DFT results

Task: estimate the r²SCAN result for Na$_{3}$SrW$_{4}$O$_{7}$N$_{5}$ (P1).
Answer: mean atomic volume 12.0 Å^3/atom

Task: estimate the LDA result for LaGa$_{2}$ (P6/mmm).
Answer: mean atomic volume 22.6 Å^3/atom
As measured, it has a volume of 23.79 Å³/atom (diffraction).

Q: What does PET-OMat-S (machine-learned potential) give for CdZnTe$_{2}$ (P$\bar{4}$m2)?
A: The mean atomic volume is 32.8 Å^3/atom.

Task: estimate the PBEsol result for wurtzite GaN (P63mc) (-1.5% biaxial strain in the (0001) plane).
Answer: mean atomic volume 11.1 Å^3/atom
In experiments on unstrained GaN (P63mc), the volume is 11.52 Å³/atom (diffraction).

Q: What does PBE give for HfRhBi (F$\bar{4}$3m)?
A: The mean atomic volume is 22.1 Å^3/atom.

Q: What does PBEsol give for BaZn (R$\bar{3}$m)?
A: The mean atomic volume is 31.9 Å^3/atom.

Task: estimate the r²SCAN result for Mn$_{9}$O$_{8}$Cl$_{2}$ (P1).
Answer: mean atomic volume 14.1 Å^3/atom

Q: What does PBEsol give for GaP (gallium phosphide)?
A: The mean atomic volume is 20.1 Å^3/atom.
Experimentally, it has a volume of 20.24 Å³/atom (diffraction).